Computed values

* Na2LiAs2 (space group #12): DFT (r2SCAN) formation energy per atom -0.56 eV atom⁻¹
* InAl11O17 (space group P63/mmc): DFT (r2SCAN) static dielectric constant 14.5
* ordered Sn1.5Ge0.5O3 (space group #146): r2SCAN+rVV10 volume per atom 16.0 Å^3/atom
* dimorphite (As4S3): DFT (r2SCAN) volume per atom 29.3 Å^3/atom; vs experiment: volume 26.08 Å³/atom (diffraction)
* Cr2FeZnN (space group #123): DFT (r2SCAN) magnetization M 0.00 Bohr magnetons per atom
* C4H12O3P2 (space group C2/c): hybrid DFT (HSE06) calculated bandgap 7.32 eV
* KPuSn2Br8 (space group P2/m): r2SCAN+rVV10 formation energy per atom -1.34 eV atom⁻¹
* Ir3Rh (space group #221): hybrid DFT (HSE06) lowest optical phonon frequency at Γ (imaginary shown as negative) 147.5 1/cm
* NbTe3 (space group P21/m): r2SCAN+rVV10 reflectance dip wavelength 700 nm, reflectivity at the dip 39 %
* Li4P2S6 (space group #164), temp. 300 K: DFT (r2SCAN) lattice thermal conductivity along the a axis 1.7 W/(m·K), b-axis lattice thermal conductivity 1.7 W/(m·K), LTC along the c-axis 1.4 W/(m·K)
* CrTaSe4 (space group #10): r2SCAN+rVV10 bulk elastic modulus 34 GPa
* CaV2O4 (space group P1): hybrid DFT (HSE06) calculated bandgap 2.16 eV; vs experiment: CaV2O4 (calcium ferrite type, Pnma): optical gap 0.07 eV (polycrystal, optical conductivity)
* Y4PdC2 (space group #63): DFT (r2SCAN) μ_0M_s 0.14 T, spin polarization P at the Fermi energy 55 %
* orthorhombic Ag5SbS4(110) covered by trigonal Sb2Te(0001): r2SCAN+rVV10 (remark: this method failed a lab check: work of separation) interfacial work of separation 0.31 J/m2
* CuTeF6 (space group #2): r2SCAN+U formation energy per atom -1.99 eV atom⁻¹
* Mg2Ni2Ga3 (space group C2/m): DFT (r2SCAN) CIELAB lightness L* 79, CIELAB red-green coordinate a* 0.00, CIELAB b* 5, CIE 1976 a,b chroma 5
* AuAgIn (space group #216): DFT (r2SCAN) lowest optical phonon frequency at Γ (imaginary shown as negative) 104.6 1/cm
* Ni5Cu2Zn5 (space group #12): DFT (r2SCAN) occupation n_3d per Ni atom 9.1, EF-referenced center of mass of the occupied Ni 3d partial DOS -1.61 eV, occupation n_3d per Cu atom 9.8, EF-referenced center of mass of the occupied Cu 3d partial DOS -3.27 eV, occupation n_3d per Zn atom 10, EF-referenced center of mass of the occupied Zn 3d partial DOS -7.56 eV
* Mg2NbPd3Sb3 (space group Cc): r2SCAN shifted to the HSE06 gap calculated blueshift of the absorption onset from the bandgap 0.29 eV, photon energy at which the direct absorption coefficient reaches 10 μm⁻¹ 1.12 eV, absorption coefficient at 589 nm from direct transitions 51 per μm, ideal solar cell efficiency η (thickness L = 0.5 μm, direct absorption) 19.9 %
* CsAg2TiCl8 (space group #2): hybrid DFT (HSE06) calculated smallest direct gap 0.57 eV
* Na3As-type Li3P, P-site S: hybrid DFT (HSE06) donor level (+/0) above Ev 1.27 eV, donor level (+/0) below Ec 0.04 eV
* V2O3F3 (space group P1): r2SCAN+U hull distance 8 meV per atom, density ρ 3.48 g/cm3
* aragonite-type PbCO3: hybrid DFT (HSE06) formation energy per atom -1.40 eV atom⁻¹; vs experiment: formation enthalpy -699.2 kJ/mol (cerussite, 298.15 K)
* bcc Bi: r2SCAN+rVV10 Fermi-level density of states g(EF) in the presence of SOC 0.64 per eV per atom